ordered GaP₀.₈As₀.₂ (I4̄m2)
functional: GGA-PBEsol
ε(0): 13.2

CsRbCa₂Sb₂ (cesium rubidium calcium antimonide) (P4mm), on the lattice of CsRbCa2Bi2
functional: GGA-PBEsol
ε(0): 12.8

LiBrO₄·3H₂O (P6₃mc)
functional: r2SCAN and r2SCAN+rVV10
ε(0): 5.4

SrFeRhO₆ (strontium iron rhodium oxide) (P312)
functional: r2SCAN+U and HSE06
ε(0): 16.5

chalcopyrite ZnGeP₂ (I4̄2d)
functional: r2SCANh
ε(0): 11.4
observed: static permittivity = 11.48 (chalcopyrite)

RbHS (Cmcm), -1% biaxial strain in the (001) plane
functional: GGA-PBEsol
ε(0): 6.3

Cs₃Ag₃P₂ (cesium silver phosphide) (R3̄m)
functional: GGA-PBEsol
ε(0): 12.9

K₃NbS₄ (potassium niobium sulfide) (I4̄3m), on the lattice of Tl3NbS4
functional: r²SCAN
ε(0): 9.2

MgMo₂O₂(PO₄)₂ (P1)
functional: r2SCAN+U and HSE06
ε(0): 10.7

KSeO2Cl (P21/m)
functional: GGA-PBEsol
ε(0): 34.2

La₃MgAlSe₇ (lanthanum magnesium aluminum selenide) (P6₃)
functional: r2SCAN and r2SCAN+rVV10
ε(0): 16.7

α-Li₃N
functional: r²SCAN
remark: has imaginary modes
ε(0): 9.8
observed: static permittivity = 6 (along c, infrared reflectivity)

CuMg(SO₄)₂ (P2₁/c)
functional: r2SCAN and HSE06
ε(0): 6.2

ordered CaSe₀.₂₅Te₀.₇₅ (Cmmm), +1.5% uniaxial strain along [010]
functional: GGA-PBEsol
ε(0): 13.2

wurtzstannite Cu₂MnGeS₄
functional: r2SCAN and PBEsol+U
ε(0): 10.5

PbZn₄Te₂Se₃ (Cm)
functional: GGA-PBEsol
ε(0): 12.9

Bi₃SbTe₆ (R3m)
functional: r2SCAN+rVV10
ε(0): 92.6

bixbyite In₂O₃
functional: r²SCAN
ε(0): 10.5

Er(SeO₃)F (P2₁/c)
functional: r²SCAN
ε(0): 10.4

KBr₂Cl (R3̄m)
functional: GGA-PBEsol
ε(0): 8.0

ordered Sn₀.₅Ge₀.₅S (Pmc2₁)
functional: r2SCAN and r2SCAN+rVV10
ε(0): 25.9

NiB₂S₄O₁₆ (C2/c)
functional: r2SCAN+U and HSE06
ε(0): 4.7

KMnCl₃·2H₂O (P1̄)
functional: r2SCAN+U and HSE06
ε(0): 6.2

SnSi₄O₉ (C2), on the lattice of SnGe4O9
functional: GGA-PBEsol
ε(0): 16.7